- K2LiGaBi2 (space group No. 72): r²SCAN+rVV10 field gradient Vzz (Bi) -52.7 ×10²¹ V/m², field gradient's asymmetry (Bi) 0.05, quadrupole coupling size (Bi) 538 MHz, highest NQR line (Bi) 89.6 MHz
- CaTiN2 (space group No. 59), (001) facet, terminated by Ca over N: r²SCAN surface energy 1.07 J/m²
- HfPdAu2 (space group Pmmn): r²SCAN colour CIELAB (L*) 73, colour CIELAB (a*) 2, colour CIELAB (b*) -1, colour CIELAB (C*) 3
- YAgO2 (space group No. 194), 300 K: r²SCAN frequency below which heat is carried (50%) 55 cm-1, frequency below which heat is carried (90%) 172 cm-1
- GaAl3P4 (space group No. 215): r²SCAN distance to the next valence band 0.00 eV
- KMg4PAs2 (space group No. 123): optPBE-vdW lowest optical phonon at the zone centre (negative if imaginary) 52.39 cm⁻¹
- InZrF5 (space group No. 14): HSE06 calculated band gap 4.19 eV
- ScCr3O9 (space group No. 9): r²SCAN+U energy above hull 129 meV/atom, density 2.75 g/cm³
- Ca5V3O12Cl apatite: r²SCAN with spin–orbit coupling r2SCAN gap with the coupling 4.24 eV
- Cs3AcF7 (space group No. 8): r²SCAN shifted to the HSE06 gap refractive index at 589 nm (along b) 1.44, refractive index at 589 nm (at 21° from a) 1.45, refractive index at 589 nm (at 14° from c) 1.56
- a-ZnO-ZrO2-Ga2O3-SnO2 (30.4 mol% ZrO2, 8.7 mol% Ga2O3 and 7.6 mol% SnO2, balance ZnO): r²SCAN+rVV10 (remark: a learned potential made the glass) density 5.60 g/cm³
- C10H22MgN4O16P4 (space group P-1), at 4 GPa: optB86b-vdW calculated smallest direct gap 4.318 eV
- MoSe2 (space group P-6m2): r²SCAN+rVV10 formation energy -0.73 eV per atom; vs experimental value: MoSe2 (P63/mmc): formation enthalpy = -234.2 kJ/mol (powder, 298.15 K, fluorine-combustion calorimetry)
- LuAuSi (space group No. 216), carriers: holes: PBEsol, with HSE06's band energies hole mobility from full matrix elements, along the best axis 1200 cm²/(V s), weighted hole mobility, the mobility times the density-of-states mass to the power 3/2 410 cm²/(V s), momentum relaxation time of holes 210 fs, size of the Seebeck coefficient with 10¹⁸ holes per cm³, by that model 370 μV/K, acoustic phonons' share of the holes' resistance, to the nearest 5% 45 %, holes' density-of-states mass on HSE06's bands 0.49 mₑ
- Rb3NpTi2O8 (space group No. 164): r²SCAN nearest neighbours (Ti–O) 1.69 Å, nearest neighbours (Np–O) 2.14 Å, nearest neighbours (Rb–O) 2.67 Å
- Mg3Rh2AuIn3 (space group No. 189): r²SCAN unscreened plasma energy of free electrons 4.51 eV, least unscreened plasma energy over polarisations 4.05 eV, lowest plasmon 11.99 eV, plasmonic quality −ε1/ε2 at 633 nm 0.11, sunlight absorbed by an opaque piece 39 %, daylight through a 10 nm film 31 %
- Cs2MoOF5, slab model of the (100) surface, approximately 10 Å thick, {110} in cubic notation, with chlorine replacing the outermost fluorine: HSE06 electron affinity 3.69 eV
- diamond cubic Si (space group No. 227), Al–Te defect pair (AlSi–TeSi): HSE06 net spin moment (charge +1) 0 μB, net spin moment (charge 0) 1 μB
- Ti3Rh4Sn (space group Pmma): r²SCAN states at Fermi level with spin-orbit coupling 0.67 per eV per atom
- LaRh2Si (space group No. 63): r²SCAN field gradient Vzz (La) -3.30 ×10²¹ V/m², field gradient's asymmetry (La) 0.52, quadrupole coupling size (La) 16.4 MHz, highest NQR line (La) 3.42 MHz, field gradient Vzz (Si) -1.66 ×10²¹ V/m², field gradient's asymmetry (Si) 0.00
- LiCuFeO4 (space group No. 74): r²SCAN+U formation energy -1.33 eV per atom
- Zr3Rh2 (space group No. 123): r²SCAN colour CIELAB (L*) 78, colour CIELAB (a*) 3, colour CIELAB (b*) 12, colour CIELAB (C*) 12
- PrVOSe2 (space group No. 12), -1.5% equibiaxial strain in (001), other strain components zero: PBEsol+DMFT largest lasting moment of a d shell in the paramagnet 2.113 μB, largest instantaneous moment of a d shell 2.506 μB
- KNa3Ag2P2 (space group No. 6): r²SCAN nearest neighbours (Ag–P) 2.44 Å, nearest neighbours (Na–P) 2.95 Å, nearest neighbours (Na–Na) 3.11 Å, nearest neighbours (K–P) 3.14 Å